DFT results

According to r2SCAN+rVV10, melt-quenched amorphous Sn₁₅.₂Zn₁₄.₈In₁₀O₆₀.₁ (remark: a learned potential made the glass) has a mass density ρm of 6.436 g/cm3, an elastic modulus (E) of 112.838 GPa, an average cation coordination number of 5.292, an average bond distance of 2.071 Å and a formation energy per atom of -1.721 eV atom⁻¹.
According to DFT (r2SCAN), delafossite LaCuO2 (space group R-3m) has an average electron effective mass of 0.79 m_0.
According to DFT (r2SCAN), monoclinic YAgSiS₄ (space group P2₁/m, No. 11) has an energy separation ΔE to the next valence band of 0.15 eV.
At the DFT (r2SCAN) level, triclinic ScTi₉N₉ (space group P-1, No. 2) shows a r2SCAN work of adhesion to Cu(111) of 1.44 J/m².
At the DFT (r2SCAN) level, hexagonal Ti₆CoGa₂ (space group P-62m, No. 189) shows a magnetization M of 0.00 μB per atom.
At the hybrid DFT (HSE06) level, tetragonal Sr₂In₂O₅ (space group P4/mmm, No. 123) shows an average volume per atom of 15.2 Å³/atom. Measurements on Sr2In2O5 (Ima2) find a volume of 15.46 Å³/atom (diffraction).
At the DFT (r2SCAN) level, triclinic Ca₂AgTeO₆ (space group P1, No. 1) shows a Neel temperature of 17 K, a mean-field critical temperature of 25 K, a Curie-Weiss temperature θCW of -5.0 K, a magnon band width of 16 meV, a largest spin-wave velocity of 8.3 km s⁻¹ and a lowest magnon velocity of 2.0 km s⁻¹.
At the DFT (r2SCAN) level, hexagonal Ti₂GeN (space group P6₃/mmc, No. 194) shows a ħω_p,a of 5.9 eV and a Drude plasma energy ħω_p in the c direction of 3.5 eV.
At the r2SCAN + spin-orbit coupling level, n-type carriers in rhombohedral Sb₂SeS₂ (space group R-3m, No. 166) (remark: The undoped crystal's own electrons and holes change the coefficient by 10 μV/K or more up to 10¹⁸ per cm³ at 600 K and up to 10¹⁹ at 900 K, and the second set's often at heavier doping and lower temperature too. Those values hang on the gap, and on giving electrons and holes the same relaxation time. r2SCAN usually makes a gap too narrow. HSE06 gives these bands a gap of 0.76 eV) shows a maximum PF/τ at 300 K with a Seebeck coefficient of at least 100 μV/K in magnitude of 4.4 ×10¹⁰ W/(m K² s) and a maximum PF/τ at 600 K with a Seebeck coefficient of at least 100 μV/K in magnitude of 9.5 ×10¹⁰ W/(m K² s).
According to r2SCAN with HSE06 band edges, interstitial Mg in Mg2(SeO3)F2 (space group Pnma) (in the growth that favours it most) (remark: further charges may be stable) has a formation energy (EF = Eg/2) of 4.46 eV.
At the HSE06, on the structure from r2SCAN+rVV10, of the electrons alone, at long wavelengths level, rhombohedral Sn₂SeBr₂ (space group R-3m, No. 166) shows a Δn (HSE06) of 0.690 and an index of refraction calculated with HSE06 of 2.864.
At the hybrid DFT (HSE06) level, monoclinic AgGaSeS (space group Cc, No. 9) shows a calculated smallest valence-to-conduction band separation at the same k-point of 1.80 eV and a calculated band gap with SOC of 1.78 eV. Experiment gives AgGaSeS (alloy, I-42d) a band gap of 2.33 eV (nanostructure, UV-vis absorption edge extrapolation).
At the DFT (r2SCAN) level, cubic La₃MgN (210) (space group Pm-3m, No. 221) shows a work function of 2.61 eV.
According to hybrid DFT (HSE06), tetragonal Cu₅PtNi₂ (space group I4/mmm, No. 139) has a lowest q = 0 optical phonon frequency ν_opt (minus sign if imaginary) of 106.2 cm-1.
At the DFT (PBEsol) level, monoclinic Mg₃SnPb₂As₃Sb₃ (space group Cm, No. 8) shows an E_f of -0.10 eV atom⁻¹.
According to r2SCAN+rVV10, MnTeSe4 (space group P2/m) has a worst-axis resistivity scaling figure of merit ρ0 × λ of 70.0 ×10⁻¹⁶ Ω m² and a transport spin polarization Pt of 84 %.
According to DFT (r2SCAN), tetragonal La₂Rh₃AlSi₄ (space group P-4m2, No. 115) has an elastic constant C11 of 201 GPa, an elastic constant C12 of 91.8 GPa, an elastic constant C13 of 110 GPa, an elastic constant C33 of 204 GPa, an elastic constant C44 of 67.2 GPa and an elastic constant C66 of 26.2 GPa.
According to DFT (r2SCAN), Ca6Si2O (space group Fm-3m) (remark: has imaginary modes; without LO-TO splitting) has a highest optical phonon frequency at Γ of 365 cm-1.
According to hybrid DFT (HSE06), rhombohedral CaFe₂O(BO₃)₂ (0001) (space group R32, No. 155) (terminated by half a layer of Ca, with O₃B beneath, from the bulk band edges) has a CBM depth below vacuum of 1.21 eV.
At the HSEsol level, hexagonal IrZnIn₂ (space group P6₃/mmc, No. 194) shows an average volume per atom of 17.9 Å³/atom.
At the DFT (r2SCAN) level, orthorhombic Cu₂Cr₃HfS₈ (space group Pmna, No. 53) (temperature: 300 K) shows a 50% thermal conductivity accumulation frequency at 100 nm grain size of 52 cm-1 and a 90% thermal conductivity accumulation frequency at 100 nm grain size of 157 cm-1.
According to PBEsol+DMFT, the (001) surface of La3FeC3 (space group Cmcm) (10.9 Å film) has a maximum long-time d-shell magnetic moment in the paramagnetic phase of 0.551 Bohr magnetons, a largest instantaneous d-electron local moment of 1.786 Bohr magnetons and a quasiparticle mass enhancement 1/Z of 1.238.
According to AMSET without the carriers' screening of phonons (r2SCAN's bands fitted to HSE06's, with spin-orbit coupling), tetragonal Tl₂HgSnSe₄ (space group I-42m, No. 121) has a fraction of electron scattering due to polar phonons in the pure crystal at 900 K of 97 %, an AMSET peak σS² along the most favourable axis divided by σS² along the least favourable axis at equal n-type doping and 900 K of 1.4, a peak n-type thermoelectric power factor S²σ at 900 K along the most favorable axis, from AMSET of 17.1 μW/(cm K²), an AMSET n-type conductivity at 900 K for n = 10¹⁹ cm⁻³ of 16 S/cm and an electron drift mobility μ computed using AMSET at a carrier density of 10¹⁹ cm⁻³ and 900 K of 10 cm² V⁻¹ s⁻¹.
At the SevenNet-0 (machine-learned potential) level, MnFe3PtNi3 (space group P4mm) shows a c44 of 79.11 GPa, a ν (Hill average) of 0.339, a polycrystalline longitudinal sound velocity of 4.880 km s⁻¹, a transverse sound velocity vt of the polycrystalline aggregate of 2.407 km s⁻¹ and an elastic-constant Debye temperature TD of 350.3 K.